Computed values

* Ca6As3O2 (space group I4/mmm): GGA-PBEsol density of electronic states g(E) within roughly 0.4 eV on either side of the Fermi level 0.504 states/eV per atom
* ordered Fe3Al0.75Ga0.25 (space group Imm2), ferromagnetic (010) planes stacked antiferromagnetically: r²SCAN density of electronic states g(E) within roughly 0.4 eV on either side of the Fermi level 0.882 states/eV per atom, spin polarisation near the Fermi level -0.56 %, largest local magnetic moment (spin contribution) 2.271 μB
* Ti4MoC4N (space group R-3m), neutral N_{i}, cell size N_atoms = 40: r²SCAN density of electronic states g(E) within roughly 0.4 eV on either side of the Fermi level 0.284 states/eV per atom
* MgScPd4Ga2 (space group P4/mmm), Ag_{Pd}, site fraction 1/16: GGA-PBEsol density of electronic states g(E) within roughly 0.4 eV on either side of the Fermi level 0.452 states/eV per atom
* Hf3VSe8 (space group R-3m): rev-vdW-DF2+SOC (remark: doubtful) density of electronic states g(E) within roughly 0.4 eV on either side of the Fermi level 0.378 states/eV per atom, largest local magnetic moment (spin contribution) 1.251 μB
* Cu3Au-type PtCu3, Cr_{Pt}, site fraction 1/8: r2SCAN+rVV10 (remark: doubtful: the average over energy may be far from the value at the Fermi level itself, and can even change the other way) density of electronic states g(E) within roughly 0.4 eV on either side of the Fermi level 0.423 states/eV per atom
* NiPt (space group P2/m): HISS density of electronic states g(E) within roughly 0.4 eV on either side of the Fermi level 0.304 states/eV per atom, spin polarisation near the Fermi level -19.06 %, largest local magnetic moment (spin contribution) 1.331 μB; vs expt.: Ni0.5Pt0.5 (alloy, Fm-3m): ordered moment 0.28 μB (for Ni, magnetic diffuse neutron scattering)
* Rh6PdCu (space group C2/m): HISS density of electronic states g(E) within roughly 0.4 eV on either side of the Fermi level 0.777 states/eV per atom
* silver aluminum selenide (space group Amm2): LDA (VWN) density of electronic states g(E) within roughly 0.4 eV on either side of the Fermi level 0.172 states/eV per atom
* Ba3FeSb2O6 (space group P-3m1): GGA-PBEsol density of electronic states g(E) within roughly 0.4 eV on either side of the Fermi level 0.435 states/eV per atom, spin polarisation near the Fermi level -53.24 %, largest local magnetic moment (spin contribution) 3.454 μB
* Nb6Co7 (space group R-3m), lattice parameters set to Nb6Pd7 values: HSE density of electronic states g(E) within roughly 0.4 eV on either side of the Fermi level 0.556 states/eV per atom, spin polarisation near the Fermi level 15.84 %, largest local magnetic moment (spin contribution) 2.428 μB
* Ti4PdAu (space group P4/mmm): GGA-PBEsol density of electronic states g(E) within roughly 0.4 eV on either side of the Fermi level 0.766 states/eV per atom, modulus of rigidity (Hill average) 54.66 GPa, Young's modulus (Voigt–Reuss–Hill average) 146.3 GPa, C11 228.4 GPa, C12 96.75 GPa, C13 139.1 GPa
* L12 FePd3: r2SCAN+rVV10 density of electronic states g(E) within roughly 0.4 eV on either side of the Fermi level 0.713 states/eV per atom, spin polarisation near the Fermi level -45.36 %, largest local magnetic moment (spin contribution) 3.581 μB; vs expt.: ordered moment 2.7 μB (Cu3Au type, for Fe)
* U4Re7Si6 (space group Im-3m), neutral Si vacancy, 34-atom cell: GGA-PBEsol density of electronic states g(E) within roughly 0.4 eV on either side of the Fermi level 1.002 states/eV per atom
* ordered In0.5Ga0.5As0.5Sb0.5 (space group P4mm): BEEF-vdW density of electronic states g(E) within roughly 0.4 eV on either side of the Fermi level 0.398 states/eV per atom
* ordered Sn0.25Ge0.75 (space group Cm): r2SCAN+rVV10 density of electronic states g(E) within roughly 0.4 eV on either side of the Fermi level 0.059 states/eV per atom
* ordered Ta0.5Nb2.5Ir (space group P-4m2), neutral v_{Nb} (site 1 of 2), cell size N_atoms = 32: HSE density of electronic states g(E) within roughly 0.4 eV on either side of the Fermi level 0.500 states/eV per atom
* Zn7CuO8 (space group P4/mmm), biaxially strained by +2% in the (110) plane: WC density of electronic states g(E) within roughly 0.4 eV on either side of the Fermi level 0.133 states/eV per atom, spin polarisation near the Fermi level -11.80 %, largest local magnetic moment (spin contribution) 0.269 μB
* TaIr3O8 (space group R-3): vdW-DF-C09 density of electronic states g(E) within roughly 0.4 eV on either side of the Fermi level 0.403 states/eV per atom
* PdIr6Sn4 (space group P3m1): GGA-PBEsol density of electronic states g(E) within roughly 0.4 eV on either side of the Fermi level 0.664 states/eV per atom
* ordered CuAsSe0.5S0.5 (space group Pmc2_1), 1:1 superlattice: DFT-LDA density of electronic states g(E) within roughly 0.4 eV on either side of the Fermi level 0.127 states/eV per atom
* Sc3CoAl3Sn2 (space group P31m), In substituting for Al, 1 in 9: GGA-PBEsol density of electronic states g(E) within roughly 0.4 eV on either side of the Fermi level 0.454 states/eV per atom
* Pd4Cd3 (space group R-3), lattice parameters set to Pd4In3 values: HSE density of electronic states g(E) within roughly 0.4 eV on either side of the Fermi level 0.299 states/eV per atom
* Lu6Se5 (space group C2/m): r²SCAN density of electronic states g(E) within roughly 0.4 eV on either side of the Fermi level 0.521 states/eV per atom, modulus of rigidity (Hill average) 38.47 GPa, Young's modulus (Voigt–Reuss–Hill average) 99.49 GPa, Poisson's ratio (Voigt–Reuss–Hill average) 0.293, longitudinal wave velocity of the polycrystalline aggregate 3.741 km s⁻¹, transverse sound velocity vt of the polycrystalline aggregate 2.025 km s⁻¹
* tantalum ditelluride (space group Pa-3): BEEF-vdW density of electronic states g(E) within roughly 0.4 eV on either side of the Fermi level 1.283 states/eV per atom, E − E(P63/mmc) 418.2 meV per atom
* Sc2Rh5P2 (space group P4/mmm), neutral P_{Rh} (14-fold site), cell size N_atoms = 36: rVV10 density of electronic states g(E) within roughly 0.4 eV on either side of the Fermi level 0.439 states/eV per atom
* Mo2WMn6Si3 (space group C2/m): rMS-RPBEl density of electronic states g(E) within roughly 0.4 eV on either side of the Fermi level 0.512 states/eV per atom
* CaCdRuZn3 (space group R3m): GGA-PBEsol density of electronic states g(E) within roughly 0.4 eV on either side of the Fermi level 0.384 states/eV per atom, frequency of the highest optical mode at Γ in the computed cell 266.5 1/cm
* Ba2LaFe3O9 (space group P-3m1): GGA-PBEsol density of electronic states g(E) within roughly 0.4 eV on either side of the Fermi level 0.329 states/eV per atom, spin polarisation near the Fermi level -45.60 %, largest local magnetic moment (spin contribution) 2.739 μB
* RhPd3 (space group Pm-3m), neutral Rh-on-Pd antisite, 32-atom cell: GGA-PBEsol density of electronic states g(E) within roughly 0.4 eV on either side of the Fermi level 1.648 states/eV per atom
* Ti4ZnRh (space group P4/nmm), 2:2 superlattice: r²SCAN density of electronic states g(E) within roughly 0.4 eV on either side of the Fermi level 0.644 states/eV per atom
* Co3CuAl2 (space group P4mm), neutral v_{Cu}, cell size N_atoms = 24: AM05 density of electronic states g(E) within roughly 0.4 eV on either side of the Fermi level 0.948 states/eV per atom, spin polarisation near the Fermi level -21.34 %, net μ_spin per cell 8.932 μB, largest local magnetic moment (spin contribution) 1.334 μB